DFT results

[PBEsol] monoclinic Na2Li2ZrS2O2 (C2/m): cell volume per atom = 15 A^3/atom
[r²SCAN] FePd5Zn2 (Pbam): cell volume per atom = 14 A^3/atom
[r2SCAN+rVV10] rhombohedral ZnIn2SnO6 (zinc indium tin oxide) (R3): cell volume per atom = 12 A^3/atom
[HSE06] Mg2Pb3GeSn2S8 (C2/m): cell volume per atom = 23 A^3/atom
[MACE-MPA-0 (machine-learned potential)] Cd2HgZnS3Se (Pm): cell volume per atom = 26 A^3/atom
[AM05] tetragonal ZrAg5Sb (zirconium silver antimonide) (P4/mmm): cell volume per atom = 20 A^3/atom
[rVV10] C6H4S4 (P-1), at 1 GPa: cell volume per atom = 13 A^3/atom [expt.: C6H4S4 (P-1) at ambient pressure: volume = 14.46 Å³/atom (100 K, diffraction)]
[PBEsol] cubic ZrAuGa intermetallic (F-43m), +1.5% [001] uniaxial strain: cell volume per atom = 20 A^3/atom
[r²SCAN] tetragonal Nb5Pd4Si4 (niobium palladium silicide) (I4/m): cell volume per atom = 15 A^3/atom
[r2SCAN+rVV10] orthorhombic Cs2Pb2BrCl5 (Amm2): cell volume per atom = 36 A^3/atom
[r2SCAN+D3(BJ)] orthorhombic GaAlNBi (Pmn2_1): cell volume per atom = 20 A^3/atom
[PBEsol] Sc5TiIn2N2 (I4/mmm): cell volume per atom = 17 A^3/atom